DFT results

crystal & space group & case & method & remark & result & expt. \\
\hline
HfS$_{2}$ & Pa$\bar{3}$ & - & r2SCAN, of the electrons alone, at long wavelengths & - & optical birefringence 0.000; refr. index 3.329 & HfS2 (P-3m1): refractive index 2.49 \\
B$_{6}$P & R$\bar{3}$m & -1.2% biaxial strain in the (0001) plane & DFT (PBEsol) & - & cell length a 5.898 Å; length of lattice vector c 11.84 Å; density 2.677 g/cm3; ⟨d$_{NN}$⟩ 1.749 Å; d$_{min}$(B–first shell) 1.725 Å; longest B bond length in the first coordination shell 1.886 Å & unstrained B6P (rhombohedral, R-3m): a = 5.99, c = 11.84 Å, density 2.6 g/cm³ \\
half-Heusler NiSbV & - & - & r2SCAN meta-GGA & - & average 700–1350 nm optical absorption per particle volume for a small spherical nanoparticle in water 4.8 μm² per μm³; average 400–700 nm optical absorption per particle volume for a small spherical nanoparticle in water 8.5 μm² per μm³ & - \\
ordered In$_{0.5}$Ga$_{0.5}$Se & R3m & free-standing 2D crystal, 2 layers & revPBE+D3(BJ) & - & cleaving energy 0.5 J m-2 & - \\
body-centered cubic V & - & - & DFT (PBE) & - & average volume per atom 13 A^3/atom & volume 13.86 Å³/atom (diffraction) \\
KPZn & P6$_{3}$/mmc & - & PET-OMAD-S (machine-learned potential) & - & average volume per atom 24 A^3/atom & volume 24.48 Å³/atom (diffraction) \\
orthorhombic FeSe$_{2}$ & - & -1.2% biaxial strain in the (100) plane & WC & - & calculated smallest valence-to-conduction band gap at the same k-point 0.934 eV & - \\
threefold-coordinated oxygen vacancy adjacent to Sc and Sr in 6 nm HfO$_{2}$ on 3.55 nm SiO$_{2}$ & - & - & VASP (PBEsol, Makov-Payne) & - & binding energy 2.80 eV; memory window ΔV$_{th}$ 2.04 V; log10 of the retention time in seconds 6.04; log10 erase time (s) -4.19 & - \\
BiSbTi$_{6}$ & F4$_{1}$32 & - & DFT (PBE) & - & density 7.00 g/cm3; decomposition energy ΔE$_{d}$ (compound minus competing phases) -15 meV/atom; cohesive energy (E$_{coh}$) 4.88 eV atom⁻¹; DOS at E$_{F}$ 1.64 per eV per atom & - \\
rhombohedral Sb & - & - & DFT (PBEsol) & doubtful & DOS near E$_{F}$ (about ±0.4 eV) 0.184 states/eV per atom & - \\
rock-salt CaS & - & - & DFT (PBE) & - & bulk modulus B$_{0}$ 57 GPa & bulk modulus 56.7 GPa (298 K, isothermal) \\
Hf$_{2}$IrMn & Cmcm & - & r2SCAN meta-GGA & - & density 15.24 g/cm3; cohesive energy (E$_{coh}$) 6.38 eV atom⁻¹; DOS at E$_{F}$ 0.15 per eV per atom & - \\
O$_{5}$SnW & I4mm & - & DFT (PBE) & doubtful & directionally averaged hole effective mass (harmonic mean) 1.574 m₀ & - \\
GaTe$_{2}$Tl & I4/mcm & - & DFT (PBEsol) & - & lowest zone-center optical phonon frequency (negative if imaginary) 23.98 cm^-1 & - \\
AlCuTi & I4mm & - & DFT (PBE) & - & average volume per atom 15 A^3/atom & - \\
InNaO$_{2}$ & R$\bar{3}$m & - & DFT-LDA & - & average volume per atom 12 A^3/atom & - \\